DFT results

Crystal & Space group & System & Method & Remark & Result & experiment \\
\hline
thallium tin chloride (TlSn$_{2}$Cl$_{6}$) & C2/m & - & r2SCAN+rVV10 & - & per-atom electron population of the occupied Tl(6s) states 2.0; DOS-weighted average of E − E$_{F}$ over occupied Tl 6s states -3.88 eV; per-atom electron population of the occupied Tl(6p) states 0.7; per-atom electron population of the occupied Sn(5s) states 1.7; DOS-weighted average of E − E$_{F}$ over occupied Sn 5s states -5.58 eV; per-atom electron population of the occupied Sn(5p) states 1.5 & - \\
PaSb$_{2}$Se$_{6}$Tl$_{2}$ & C2/m & 121Sb Mössbauer spectrum & r2SCAN+rVV10 & - & Sb IS vs. InSb -7.98 mm/s; e²qQ for Sb 1.21 mm/s; EFG V$_{zz}$ (Sb) -2.75 ×10²¹ V/m²; asymmetry parameter of the electric field gradient at Sb 0.03 & - \\
scandium oxide (Sc$_{2}$O$_{3}$) & R$\bar{3}$ & - & PET-OMAD-S (machine-learned potential) & - & C$_{44}$ 62.32 GPa; polycrystalline Poisson's ratio ν (Hill average) 0.272; longitudinal sound velocity v$_{l}$ (polycrystalline) 8.089 km/s; polycrystalline transverse sound velocity 4.525 km/s; Debye temperature from elastic constants 652.0 K & Sc2O3 (Ia-3): Poisson's ratio 0.288 (polycrystal, 99.8% dense, ultrasonic pulse-echo), longitudinal speed of sound 8.803 km/s (polycrystal, 99.8% dense, ultrasonic pulse-echo), transverse speed of sound 4.8 km/s (at room temperature, by ultrasonic pulse-echo, on a polycrystal) \\
rhodium palladium boride (Rh$_{4}$PdB$_{2}$) & Ima2 & - & r2SCAN & - & product of resistivity and electron mean free path along the least favourable axis 15.3 ×10⁻¹⁶ Ω m²; transport spin polarization 16 % & - \\
NaCl-type HoN & - & holes & HSE06 & - & maximum PF/τ at 600 K with a Seebeck coefficient of at least 100 μV/K in magnitude 33 ×10¹⁰ W/(m K² s) & - \\
barium strontium bismuth oxide (BaSrBi$_{2}$O$_{6}$) & P2$_{1}$ & electrons & r2SCAN + SOC & The undoped crystal's own electrons and holes change the coefficient by 10 μV/K or more up to 10¹⁸ per cm³ at 600 K and up to 10¹⁹ at 900 K, and the second set's often at heavier doping and lower temperature too. Those values hang on the gap, and on giving electrons and holes the same relaxation time. r2SCAN usually makes a gap too narrow. HSE06 gives these bands a gap of 1.00 eV & maximum PF/τ at room temperature 6.1 ×10¹⁰ W/(m K² s); maximum PF/τ at 600 K 21 ×10¹⁰ W/(m K² s); maximum PF/τ at 900 K 40 ×10¹⁰ W/(m K² s) & - \\
Na3ScCl6 & P21/c & - & r2SCAN & - & first-order pressure coefficient of the electronic gap -1.1 meV/GPa; calculated slope of E$_{g}$ versus the natural logarithm of volume 0.03 eV; calculated rate of change of the minimum vertical gap with the natural logarithm of volume -0.07 eV; bulk modulus 24.4 GPa & - \\
wurtzite-stannite Cu$_{2}$MnS$_{4}$Si & - & - & r2SCAN & - & rms displacement of Cu along the a axis at 298 K 0.124 Å; rms displacement u$_{rms}$ of Cu along [010] at T = 298 K 0.126 Å; r.m.s. amplitude of thermal vibration of Cu along the c-axis at T = 298 K 0.116 Å; rms displacement of Mn along the a axis at 298 K 0.110 Å; rms displacement u$_{rms}$ of Mn along [010] at T = 298 K 0.119 Å; r.m.s. amplitude of thermal vibration of Mn along the c-axis at T = 298 K 0.112 Å & - \\